{"formula": "FePd₆Ag", "sg": "P4/mmm, #123", "xc": "r2SCAN meta-GGA", "formation enthalpy [eV atom⁻¹]": -0.10}
{"formula": "Fe2Co5Ni5", "sg": "P4/mmm", "xc": "r2SCAN meta-GGA", "shear modulus [GPa]": 91, "E [GPa]": 238}
{"formula": "YSc₂Al", "sg": "Immm, #71", "xc": "r2SCAN meta-GGA", "formation enthalpy [eV atom⁻¹]": -0.23}
{"formula": "BaAg₃Ga₂", "sg": "P6/mmm, #191", "xc": "r2SCAN meta-GGA", "electric field gradient (EFG) Vzz at barium nuclei [×10²¹ V/m²]": 4.70, "Ba-site field-gradient asymmetry parameter": 0.00, "absolute value of eQV_zz/h at the barium nucleus [MHz]": 26.8, "highest Ba NQR frequency [MHz]": 13.4, "electric field gradient (EFG) Vzz at silver nuclei [×10²¹ V/m²]": 5.13, "Ag-site field-gradient asymmetry parameter": 0.23}
{"formula": "SiC", "sg": "P3m1", "case": "-1% uniaxial strain along [1-100]", "xc": "PET-OMAD-S (machine-learned potential)", "ΔE vs. the undeformed cell [meV atom⁻¹]": 1.402, "axial stress under uniaxial loading (tensile positive) [GPa]": -4.389}
{"formula": "monoclinic SrAl₂O₄", "case": "F_O center, site 2a at 0.1 0.51 0.73", "xc": "r²SCAN with HSE06 band edges", "transition level (+1/-1) above Ev [eV]": 5.30, "transition level (+1/-1) below Ec [eV]": 0.66}
{"formula": "TiCrMnIr", "sg": "F4̄3m, #216", "xc": "r2SCAN meta-GGA", "calculated width of the forbidden gap in the insulating spin sub-band [eV]": 0.38}
{"formula": "Ca2PdF6", "sg": "Cmce", "case": "at 300 K", "xc": "r2SCAN meta-GGA", "lattice contribution to the thermal conductivity [W m⁻¹ K⁻¹]": 4.0, "phonon thermal conductivity of the isotopically pure crystal [W m⁻¹ K⁻¹]": 4.0, "lattice thermal conductivity at a crystallite size of 100 nm [W m⁻¹ K⁻¹]": 3.1, "thermal diffusivity due to phonons [mm²/s]": 1.5, "constant-volume volumetric heat capacity ρc_v [MJ/(m³ K)]": 2.66, "heat-capacity-weighted anharmonic phonon linewidth as a percentage of frequency": 2.9}
{"formula": "Ba₃P₆O₆N₈", "sg": "P3̄, #147", "case": "S_N center, site 6g at 0.02 0.33 0.4", "xc": "HSE06 hybrid DFT", "transition level (+1/-1) above Ev [eV]": 3.61, "transition level (+1/-1) below Ec [eV]": 2.42, "double acceptor level (-1/-2) above Ev [eV]": 4.15, "double acceptor level (-1/-2) below Ec [eV]": 1.87, "triple acceptor level (-2/-3) above Ev [eV]": 4.66, "triple acceptor level (-2/-3) below Ec [eV]": 1.37}
{"formula": "ferroelectric orthorhombic ZrO₂", "case": "Cu_Zr center", "xc": "DD-RSH-CAM", "remark": "further charges may be stable", "triple acceptor level (-2/-3) above Ev [eV]": 5.31, "triple acceptor level (-2/-3) below Ec [eV]": 1.14}
{"formula": "wolframite InTaO₄", "sg": "P2/c, #13", "xc": "r2SCAN meta-GGA", "depth of the electron polaron state below the conduction band minimum [eV]": 0.67, "electron self-trapping energy [eV]": 0.04}
{"formula": "Cs2VO(P2O7)", "sg": "Pnma", "xc": "r²SCAN+U", "remark": "without LO-TO splitting", "maximum zone-center phonon frequency (no LO-TO splitting) [1/cm]": 1254}
{"formula": "HfCu₂P₂", "sg": "P3̄m1, #164", "xc": "r2SCAN meta-GGA", "bare plasma frequency ωpl [eV]": 2.60, "RMS Fermi velocity [×10⁵ m/s]": 6.30, "product of electrical resistivity ρ and carrier mean free path λ [×10⁻¹⁶ Ω m²]": 47.2, "min. plasma freq. [eV]": 2.43, "maximum plasma energy ħω_p [eV]": 2.91, "electrical resistivity times electron mean free path (ρ·λ) for transport along the best axis [×10⁻¹⁶ Ω m²]": 37.3}
{"formula": "Mg3ZnO4", "sg": "Imm2", "xc": "HSE06+BSE", "binding energy Eb of the lowest-energy direct exciton [eV]": 0.581, "real part of the complex refractive index at 589 nm with excitonic effects": 1.817}
{"formula": "M'-LuTaO₄", "sg": "P2/c, #13", "case": "F_O center, site 4g at 0.25 0.08 0.59, in the growth that favours it most", "xc": "r²SCAN with HSE06 band edges", "formation energy in the +1 charge state with the Fermi level at the valence band maximum [eV]": -3.56, "formation energy in the 0 charge state with the Fermi level at the valence band maximum [eV]": 0.93, "formation energy in the -1 charge state with the Fermi level at the valence band maximum [eV]": 6.58}
{"formula": "Mg5Si3", "sg": "P4/ncc", "xc": "r2SCAN meta-GGA", "interband contribution to ε2 at 0.5 eV": 37, "interband contribution to ε2 at 0.75 eV": 32, "interband contribution to ε2 at 1 eV": 18, "interband contribution to ε2 at 1.25 eV": 15, "interband contribution to ε2 at 1.5 eV": 19, "interband contribution to ε2 at 2 eV": 29}
{"formula": "CaSn₂Bi₂", "sg": "R3̄m, #166", "case": "-2% biaxial strain in the (10-10) plane", "xc": "DFT-LDA", "density of electronic states g(E) within roughly 0.2 eV on either side of the Fermi level [states/eV per atom]": 0.088, "ΔE vs. the undeformed cell [meV atom⁻¹]": 5.577, "⟨σ∥⟩ (tension positive) [GPa]": -1.516}
{"formula": "Pu2C3-type Th₂C₃", "xc": "r2SCAN meta-GGA", "mass density [g/cm³]": 10.56, "formation energy with respect to competing phases [meV atom⁻¹]": 22, "E_coh [eV atom⁻¹]": 7.32, "electronic DOS g(EF) [per eV per atom]": 0.37}
{"formula": "KAg₂SbS₄", "sg": "I4̄2m, #121", "measured": "a = 6.886, c = 8.438 Å (crystal structure determination)", "xc": "r²SCAN+D3", "unit cell dimension a [Å]": 6.858, "c-axis length [Å]": 8.356}
{"formula": "Cs₄MnAs₂S₈", "sg": "P1̄, #2", "case": "(001) slab, top layer Cs, then MnS", "xc": "r²SCAN+rVV10", "calculated surface band gap [eV]": 1.56}
{"formula": "BaU₄O₁₀", "sg": "I4/mmm, #139", "xc": "r²SCAN+U", "electric field gradient (EFG) Vzz at barium nuclei [×10²¹ V/m²]": -24.2, "Ba-site field-gradient asymmetry parameter": 0.01, "absolute value of eQV_zz/h at the barium nucleus [MHz]": 138, "highest Ba NQR frequency [MHz]": 68.9}
{"formula": "rutile SnO2", "sg": "P42/mnm", "case": "Cd on Sn's site", "xc": "HSE06 hybrid DFT", "remark": "further charges may be stable", "emission FWHM at room temperature for electron capture in charge state -1 [eV]": 0.52}
{"formula": "Sc₃Ni₂CuZn₃", "sg": "P6̄2m, #189", "xc": "r2SCAN meta-GGA", "remark": "metallic, and in good metals electrons carry most of the heat", "Pugh's ratio B/G": 3.45, "longitudinal sound velocity [km s⁻¹]": 4.96, "transverse speed of sound [km s⁻¹]": 2.27, "mean sound velocity vm [km s⁻¹]": 2.55, "Debye characteristic temperature [K]": 305, "κph,min [W m⁻¹ K⁻¹]": 0.85}
{"formula": "YCd₃", "sg": "Cmcm, #63", "xc": "r2SCAN meta-GGA", "electric field gradient (EFG) Vzz at yttrium nuclei [×10²¹ V/m²]": -3.56, "Y-site field-gradient asymmetry parameter": 0.17}